Calculated properties

Formula; Space group; Case; observed; Functional; Result
half-Heusler ScNiSb; F-43m; +2.25% biaxial strain in the (001) plane, other dimensions held; unstrained ScNiSb (F-43m): band gap = 0.38 eV (Arrhenius fit of resistivity); DFT-HSE06; computed energy gap 0.29 eV
monoclinic Cs2BiCuBr6; Cm, no. 8; -; -; DFT-r2SCAN; formation energy per atom -1.27 eV per atom